We ran r²SCAN, averaged at 300 K on La2MgSnO6 (R-3) and found that its direction-averaged hole mass is 2.05 m₀. When SrLaV2O6 (#225) is calculated with r²SCAN, the ρ_calc is 6.09 g/cc, the energy above the convex hull of competing phases is 5 meV per atom, the cohesive energy of the solid is 6.38 eV atom⁻¹ and the DOS(EF) is 0.31 per eV per atom. We ran PET-MAD-S 1.6 (machine-learned potential) on In6N5Sb (#8) and found that its formation energy is 0.06 eV atom⁻¹. When ThSn2O6 (#12) is calculated with r²SCAN, the mean atomic volume is 14.5 Å^3/atom. We ran PET-MAD-S 1.6 (machine-learned potential) on hexagonal Li3Sb (P63/mmc) and found that its mean atomic volume is 19.6 Å^3/atom. When it is measured, the volume is 19.88 Å³/atom (diffraction). We ran r²SCAN on Ag3PO4 (#218) and found that its ρ_calc is 6.37 g/cc and its cohesive energy of the solid is 4.14 eV atom⁻¹. In experiments on it, the density is 6.37 g/cm³. We ran r²SCAN+rVV10 on K2HgSnTe4 (#121) and found that its ρ_calc is 5.58 g/cc, its energy above the convex hull of competing phases is -24 meV per atom and its cohesive energy of the solid is 2.70 eV atom⁻¹. When M'-fergusonite HoTaO4 is calculated with r²SCAN, of the electrons alone, at long wavelengths, the n is 2.081 and the double refraction is 0.087. When AlN (F-43m) is calculated with LDA, the mean atomic volume is 10.3 Å^3/atom. Experimentally, AlN (P63mc) has a volume of 10.43 Å³/atom (diffraction). We ran PET-OMat, anharmonic (SCPH), static frequency at 300 K, on a structure that the potential relaxed and DFT didn't on Th2HgP2O2 (#137) (temperature: 300) and found that its static-limit frequency of the softest q = 0 optical phonon at 300 K from SCPH with a machine-learned force field is 33 1/cm. When Pb3Te2I2 (R-3m) is calculated with r²SCAN+rVV10, the formation energy is -0.59 eV atom⁻¹. We ran PBE on PbCdTe2 (#160) and found that its lattice parameter a is 4.706 Å, its lattice constant c is 52.28 Å, its ρ_calc is 5.712 g/cc and its mean nearest-neighbour distance is 2.965 Å.